MVS predicts that MgFePd6 (P4/mmm, No. 123) (under biaxial strain of +2% in the (001) plane, other dimensions fixed) has a calculated VBM–CBM gap of 0.00 eV. DFT (r2SCAN) predicts that Gd4C2Cl3 (Pnma, No. 62) has a calculated VBM–CBM gap of 0.00 eV. hybrid DFT (HSE06) predicts that a film, in (001) orientation, of TaRh (~11 Å slab cut parallel to {0001} of the hexagonal parent structure, with Co occupying the outermost Rh sites) has a calculated VBM–CBM gap of 0.00 eV. DD-r²SCANH with spin-orbit coupling predicts that spinel CuAl5S8 has a calculated VBM–CBM gap of 2.83 eV. hybrid DFT (HSE06) gives CsCdIrBr6 (P312, No. 149) a calculated VBM–CBM gap of 3.42 eV. evGW0@r²SCAN predicts that CdZn2S3 (I-4m2) (+3% biaxial strain in the (001) plane, other dimensions held) has a calculated VBM–CBM gap of 2.85 eV. hybrid DFT (HSE06) gives BaSr4O5 (C2/m, No. 12) a calculated VBM–CBM gap of 4.40 eV. GAM gives MgO2 (Pa-3, No. 205) (ε_biax = -4.5% in the (001) plane) a calculated VBM–CBM gap of 4.21 eV. In the lab, MgO2 (Pa-3) shows an optical gap of 4.41 eV (nanostructure, UV-Vis absorption). DFT-PBEsol predicts that Cu2Ga2SiGeSe8 (C2, No. 5) has a calculated VBM–CBM gap of 0.91 eV. hybrid DFT (HSE06) predicts that HfAuAl (P63/mmc, No. 194) has a calculated VBM–CBM gap of 0.00 eV. hybrid DFT (HSE06) predicts that Mg3Ta2O8 (Cmce, No. 64) has a calculated VBM–CBM gap of 6.30 eV. r²SCAN+rVV10 predicts that CsYGeI6 (P312, No. 149) has a calculated VBM–CBM gap of 3.26 eV. PBEsol+D3(BJ) gives a (0 1 0)-oriented HgZn2Te3 surface (Cc, No. 9) (slab thickness = 6.6 Å) a calculated VBM–CBM gap of 1.64 eV. hybrid DFT (HSE06) gives Tl2VCl3F (Immm, No. 71) a calculated VBM–CBM gap of 2.20 eV. HSEsol gives ε-Fe (uniaxial strain ∥ [1-100]: +3%) a calculated VBM–CBM gap of 0.00 eV. As measured, unstrained Fe (phase not stated) has a band gap of 0 eV (a metal, no gap). HSE06+D3 predicts that In4Te2SeS (R3m, No. 160) has a calculated VBM–CBM gap of 0.97 eV.